Computed values

Formula, Space group, System, Functional, Remark, Result, observed
CsK₂Au₃Bi₂, No. 166, -, r²SCAN, -, lowest optical phonon at the zone centre (negative if imaginary) 23.60 cm⁻¹, -
CrPd₅Ag₂, No. 139, -, r²SCAN, -, mean Bader charge (Cr) 1.04 e; mean Bader charge (Pd) -0.25 e; mean Bader charge (Ag) 0.11 e, -
TlCr₃O₈, No. 12, -, HSE06, -, theoretical least direct gap 3.07 eV; theoretical band gap with spin-orbit coupling 3.01 eV, -
NaZnF₃, No. 62, -, r²SCAN, -, volume 11.6 Å³/atom, "volume 11.72 Å³/atom (293 K, diffraction)"
"Al (100)/VB₂ (101̄2), lattice match 3", -, -, r²SCAN+rVV10, -, work of separation 3.19 J/m²; shortest distance across 2.17 Å; contact potential 0.539 eV, -
Cu2ZnSiS4, Pmn21, +0.75% biaxial strain in the (001) plane, PBEsol, -, lowest optical phonon at the zone centre (negative if imaginary) 63.40 cm⁻¹; mean electronic relative permittivity 7.684; long-wavelength refractive index (mean over directions) 2.772, -
ordered NiZr₀.₅Ti₀.₅, No. 6, 1 + 1 superlattice, r²SCAN, -, density of states within about 0.4 eV of the Fermi level 0.718 states/eV per atom, -
CsTaSiS5, P-1, -, HSE06, -, theoretical least direct gap 1.65 eV; theoretical band gap with spin-orbit coupling 1.64 eV; theoretical least direct gap with spin-orbit coupling 1.64 eV, -
MgTi4O8, F-43m, -, r²SCAN+U, -, bulk over shear modulus 2.01; longitudinal sound speed 7.53 km/s; transverse sound speed 4.12 km/s; mean sound speed 4.59 km/s; Debye temperature 602 K; minimum lattice thermal conductivity 1.7 W/(m K), -
Mg2SiO4, Cmc21, -, r²SCAN, -, density 3.85 g/cm³; energy above competing phases 208 meV/atom; cohesive energy 5.65 eV/atom, Mg2SiO4 (phase not stated): density 3.21 g/cm³ (orthorhombic)
Ga₇P₆Sb, No. 160, on the lattice of In7P6Sb, PBEsol, without LO-TO splitting, top optical phonon 286 cm-1, -
SrHfSi₃O₉, No. 188, conduction electrons, HSE06 + SOC, -, Seebeck coefficient at 600 K (doping 1e+18 per cm³) -494 μV/K; Seebeck coefficient at 600 K (doping 1e+19 per cm³) -298 μV/K; Seebeck coefficient at 600 K (doping 1e+20 per cm³) -125 μV/K, -
ordered Ga₀.₂₅Al₀.₇₅As₀.₇₅Sb₀.₂₅, No. 8, -0.5% biaxial strain in the (100) plane, r²SCAN, -, theoretical smallest direct gap 1.368 eV, -
Ba₃Ga₂Ge₂, No. 71, on the lattice of Ba3Al2Ge2, PBEsol, -, elastic Debye temperature 212.5 K, -
CaMnS₂, No. 15, -, r²SCAN+rVV10, -, volume 20.0 Å³/atom, -
Au (111)/rhombohedral InSe (0001), -, -, r²SCAN+rVV10, this method failed a lab check: work of separation, work of separation 0.562 J/m², -